DFT results

Within PET-OMAD-S (machine-learned potential), MgRhCuGa (F-43m) is found to have an arithmetic mean of the Voigt and Reuss shear moduli of 25.25 GPa, a VRH-averaged elastic modulus E of 71.16 GPa, an elastic tensor component C<sub>11</sub> of 132.0 GPa, an elastic tensor component C<sub>12</sub> of 129.2 GPa, an elastic tensor component C<sub>44</sub> of 77.53 GPa and a Poisson's ratio (Hill) of 0.409.
Within r2SCAN + spin-orbit coupling, holes in HgC<sub>4</sub>N<sub>3</sub>H<sub>5</sub>Cl<sub>2</sub> (P2<sub>1</sub>/m) is found to have a thermopower S with 1e+18 carriers/cm³ at 900 K of 802 μV K⁻¹, a thermopower S with 1e+19 carriers/cm³ at 900 K of 604 μV K⁻¹, a thermopower S with 1e+20 carriers/cm³ at 900 K of 406 μV K⁻¹ and a thermopower S with 1e+21 carriers/cm³ at 900 K of 215 μV K⁻¹.
Within r²SCAN, KNb3O8 (Cmcm) is found to have a shear modulus G of 25.7 GPa, a Young modulus of 68.4 GPa, a lateral contraction ratio ν of 0.33, a crystallographic density D<sub>x</sub> of 4.08 g/cc, a bulk modulus B of 60.6 GPa and a universal anisotropy index A^U of 3.4.
MgBi (P212121) was studied in r2SCAN+rVV10, where its calculated bandgap energy equals 0.26 eV.
Within r2SCAN+rVV10, Cs<sub>2</sub>In<sub>2</sub>Br<sub>5</sub> (Ima2) is found to have a ρλ figure of merit along the worst transport axis of 368 ×10⁻¹⁶ Ω m².
Within r²SCAN, NiIn<sub>4</sub> (Im-3m) is found to have a bulk modulus K of 67 GPa.
Hg substituting for Ga in Ba2InGaO5 (Ima2) (1 in 4) was studied in LDA (remark: doubtful: the moment doesn't fit the electron count, so bands are partly filled on this k-mesh), where its net spin magnetic moment per cell equals 0.745 μ_B and its largest local magnetic moment (spin contribution) equals 0.095 μ_B.
Within r2SCAN+rVV10, CaLa<sub>5</sub>Sb<sub>6</sub> (C2/m) is found to have a density of states at the Fermi level with spin-orbit coupling of 0.37 per eV per atom.
Within r²SCAN, BaAu<sub>11</sub>Si (C2/m) is found to have a formation energy from the elements of -0.21 eV per atom.
Interstitial H in RbZn2(HPO4)(PO4) (P-1) (in the growth that favours it most) was studied in r2SCAN with HSE06 band edges, where its defect formation energy with E<sub>F</sub> halfway between the VBM and CBM equals 1.22 eV.
Within r²SCAN, Nd<sub>2</sub>AuP<sub>3</sub> (Pnma) is found to have a C<sub>44</sub> of 44.8 GPa, a C<sub>55</sub> of 51.7 GPa and a C<sub>66</sub> of 40.4 GPa.
orthorhombic CaBr<sub>2</sub> was studied in r2SCAN+rVV10, where its absolute value of the nuclear quadrupole coupling constant of bromine equals 78.7 MHz and its highest Br NQR frequency equals 40.9 MHz. When CaBr2 (Pnnm) is measured, the quadrupole coupling is 75.1 MHz (for Br, for ⁷⁹Br, by solid-state NMR).